* Co₃Ni₄Pt (#10): PBEsol DOS within ~0.2 eV of EF 1.045 states/eV per atom, spin polarisation of the electronic states near the Fermi level -70.67 %, largest on-site spin moment 1.741 μB
* Ca₂CrO₄ (#139), +1.5% shear, axes [110] and [001]: optPBE-vdW DOS within ~0.2 eV of EF 0.371 states/eV per atom, spin polarisation of the electronic states near the Fermi level 90.84 %, largest on-site spin moment 1.783 μB, E(ε) − E(0) 0.703 meV per atom, tangential stress 1.258 GPa
* ordered PtCd₀.₅Zn₀.₅ (#123), electrons as charge carriers: r2SCAN + SOC (remark: The undoped crystal's own electrons and holes change the coefficient by 10 μV/K or more up to 10²¹ per cm³ at 300 K, up to 10²¹ at 600 K and up to 10²¹ at 900 K, and the second set's often at heavier doping and lower temperature too. Those values hang on the overlap, and on giving electrons and holes the same relaxation time) absolute Seebeck coefficient S(T = 900 K) at doping level N = 1e+18 cm⁻³ 0 uV/K, absolute Seebeck coefficient S(T = 900 K) at doping level N = 1e+19 cm⁻³ 0 uV/K, absolute Seebeck coefficient S(T = 900 K) at doping level N = 1e+20 cm⁻³ 0 uV/K, absolute Seebeck coefficient S(T = 900 K) at doping level N = 1e+21 cm⁻³ -1 uV/K
* NbW₂S₃Te₃ (#8), biaxial ε∥ = +2.4%, (100) plane: rVV10 cell volume per atom 24.0 Å³ per atom
* Mn₂₄Fe₅ (#42): r2SCAN formation energy from the elements 0.12 eV/atom
* Na₃SnCl₆ (#146): r2SCAN+rVV10 unsigned on-site spin magnetic moment (Sn, w/ SOC) 0.26 μB
* Cs₂Ag₂Ni(SCN)₆·2H₂O (#14): r2SCAN+rVV10 single-crystal elastic constant C11 21.8 GPa, single-crystal elastic constant C12 16.6 GPa, single-crystal elastic constant C13 10.8 GPa, single-crystal elastic constant C22 38.5 GPa, single-crystal elastic constant C23 17.4 GPa, single-crystal elastic constant C33 17.7 GPa
* ordered Ga₀.₅Al₀.₅As₀.₂₅Sb₀.₇₅ (#8): PET-OMat-S (machine-learned potential) lowest optical phonon frequency at Γ (imaginary shown as negative) 46.72 cm⁻¹
* C₁₂H₁₆Cl₂N₄Ni (#14): r2SCAN+rVV10 electric field gradient Vzz at Ni 6.88 ×10²¹ V/m², quadrupole asymmetry parameter for nickel 0.13, modulus of the nickel nuclear quadrupole coupling e²Qq/h 26.9 MHz, max. NQR freq. (Ni) 13.5 MHz, electric field gradient Vzz at Cl 6.41 ×10²¹ V/m², quadrupole asymmetry parameter for chlorine 0.07
* Zr₆CON₂ (#146): r2SCAN Zr 4d PDOS at EF (states/eV/Zr atom) 0.55, C 2p PDOS at EF (states/eV/C atom) 0.16, O 2p PDOS at EF (states/eV/O atom) 0.051, N 2p PDOS at EF (states/eV/N atom) 0.086
* matlockite-type CaIF (#129): r2SCAN+rVV10 shifted to the HSE06 gap zero-frequency electronic refractive index 1.91, ε_inf 3.64, index of refraction n for 589 nm light 1.95, optical birefringence (λ → ∞) 0.090, refractive-index anisotropy at 589 nm 0.102, Abbe coefficient 29
* K2AlF5·H2O (Cmcm), F vacancy, site 8e at 0.2 0 0: r2SCAN with HSE06 band edges emission bandwidth at 300 K for hole capture by a center of charge 0 0.97 eV
* ZnIn₃Ga₃Ge₂ (#189): r2SCAN N(EF) 0.39 per eV per atom
* TiNbC₂ (#166), spin-orbit: if heavy: r2SCAN with the coupling to phonons Sommerfeld coefficient γ (r2SCAN, SOC-corrected where applicable) 4.49 mJ/(mol K²)
* SrCu₂Te₂ (#164): r2SCAN+rVV10 modulus of the copper nuclear quadrupole coupling e²Qq/h 6.53 MHz, max. NQR freq. (Cu) 3.26 MHz, electric field gradient Vzz at Te -5.04 ×10²¹ V/m², quadrupole asymmetry parameter for tellurium 0.00
* Ca₂MgSi₂O₇ (#113): r2SCAN K/μ 2.40, longitudinal wave speed cL 7.13 km s⁻¹, S-wave velocity VS 3.69 km s⁻¹, average sound velocity 4.13 km s⁻¹, Debye temperature θD 527 K, amorphous limit of the lattice thermal conductivity 1.5 W m-1 K-1
* P213 CoSi(100) on P41212 SiO2(001): r2SCAN+rVV10 shortest distance across the interface 1.67 Å
* V₂MoIr (#225): r2SCAN+SOC DOS within ~0.2 eV of EF 1.013 states/eV per atom
* ordered In₁.₅Ga₀.₅O₃ (#148), Sn_In: r2SCAN with HSE06 band edges E(0/+) - E_VBM 2.97 eV, E_CBM - E(0/+) 0.02 eV
* Ca₂GaSn (#11): r2SCAN ħω_p 2.61 eV, root-mean-square Fermi velocity 4.48 ×10⁵ m/s, ρ·λ 34.7 ×10⁻¹⁶ Ω m², minimum plasma frequency 1.47 eV, maximum Drude plasma frequency 3.51 eV, ρ × λ (best axis) 21.1 ×10⁻¹⁶ Ω m²
* Sc3Zn4Si4 (Immm), -3.6% uniaxial strain along [010]: PBEsol cell volume per atom 15.7 Å³ per atom
* BeGeN₂ (#92): HSE06 calculated direct band gap 5.00 eV; vs experiment: BeGeN2 (Pmc21): band gap 4.9 eV (powder, diffuse reflectance)
* V₄CuGaC₂ (#187): r2SCAN resistivity–mean free path product along the worst axis 42.3 ×10⁻¹⁶ Ω m²
* Fd-3m Bi2Ru2O7(110) on Fm-3m Cu(110), fit 3: r2SCAN+rVV10 ideal work of separation (W_sep) 2.19 J/m^2, shortest distance across the interface 1.89 Å